| Crystal | Symmetry | System | measured | Method | Remark | Result |
|---|---|---|---|---|---|---|
| HfSiC2 | R3m, no. 160 | - | - | GGA-PBEsol | doubtful | direction-averaged hole mass mh (harmonic mean) 1.215 m_0 |
| ScGaAlN3 | I4mm, no. 107 | +4.5% [110]/[001] shear strain | - | LDA | - | direction-averaged hole mass mh (harmonic mean) 0.333 m_0 |
| InI | Cmcm | at 4 GPa | - | GGA-PBEsol | - | direction-averaged hole mass mh (harmonic mean) 0.099 m_0; Voigt–Reuss–Hill shear modulus 16.84 GPa; Young's modulus (Voigt–Reuss–Hill average) 44.54 GPa; Voigt-Reuss-Hill Poisson ratio ν_VRH 0.323; longitudinal wave velocity of the polycrystalline aggregate 3.122 km s⁻¹ |
| antifluorite Li2S | - | (111) in-plane biaxial strain of +1.2% | - | GGA-PBEsol | - | direction-averaged hole mass mh (harmonic mean) 0.705 m_0; Voigt–Reuss–Hill shear modulus 32.58 GPa; Young's modulus (Voigt–Reuss–Hill average) 76.49 GPa; strain energy 1.302 meV per atom; avg. in-plane stress (+ = tension) 1.125 GPa |
| PbTiCl3I3 | P3, no. 143 | - | - | LDA | - | direction-averaged hole mass mh (harmonic mean) 1.525 m_0 |
| cuprite Cu2O | - | -1.5% biaxial strain parallel to (001), zero out-of-plane strain | unstrained Cu2O (cuprite, Pn-3m): hole mass 0.58 m_e | GGA-PBEsol | - | direction-averaged hole mass mh (harmonic mean) 0.315 m_0; strain energy 5.308 meV per atom; avg. in-plane stress (+ = tension) -4.263 GPa |
| Na2LiF3 | Immm, no. 71 | - | - | PBE+D3(BJ) | doubtful | direction-averaged hole mass mh (harmonic mean) 2.702 m_0 |
| B3Al3N4P2 | Cm, no. 8 | - | - | vdW-DF-C09 | - | direction-averaged hole mass mh (harmonic mean) 1.095 m_0 |